First-principles data

| crystal | space group | case | functional | remark | result | measured |
|---|---|---|---|---|---|---|
| triclinic C10H16N2O2 | P-1 | at 1 GPa | G0W0+BSE | - | ground-state direct-exciton binding energy 1.276 eV; energy of the first bright exciton 3.890 eV; index of refraction n at a wavelength of 589 nm accounting for electron-hole attraction 1.781 | - |
| tetragonal CoGa2S4 | I-42m | at 300 K | r2SCAN meta-GGA | - | phonon frequency below which 50% of the heat is carried for a grain size of 100 nm 74 1/cm; phonon frequency below which 90% of the heat is carried for a grain size of 100 nm 128 1/cm | - |
| hexagonal Au5Se | P-62m | - | GGA-PBEsol | - | second-order elastic constant C33 205.0 GPa; second-order elastic constant C44 18.05 GPa; directionally averaged bare plasma frequency 4.022 eV; ωp (basal plane) 3.127 eV; Drude plasma energy ħω_p along the c axis 5.383 eV; direction-averaged ρλ 25.27 10⁻¹⁶ Ω m² | - |
| Ba3LaNb2O9 | P-3m1 | - | HSE06 hybrid DFT | - | calculated band gap Eg 0.0 eV | - |
| CaB2O4 | Pbcn | no spin | HSE06 hybrid DFT | - | calculated band gap Eg 7.0 eV | - |
| tetragonal MoO2(100) contact to Cu2CdSnS4(103) | - | - | r2SCAN+rVV10 with HSE06 band edges | this method failed a lab check: a barrier's change between two metals on one substrate | n-type barrier height 0.541 eV; p-type barrier height 0.529 eV | - |
| monoclinic Co7Ga3 | C2/m | - | GGA-PBEsol | - | longitudinal wave speed cL in a polycrystal 5.627 km s⁻¹; transverse sound velocity vt of the polycrystalline aggregate 2.670 km s⁻¹; Debye temperature (elastic) 400.7 K | - |
| PbSiO3 | P2/c | - | GGA-PBEsol | - | a-axis length 11.209 Å; unit-cell parameter b 7.044 Å; c 13.006 Å; beta 119.49 degrees | a = 11.195, b = 7.037 Å (single crystal, single-crystal X-ray diffraction, on the paper's own axes) |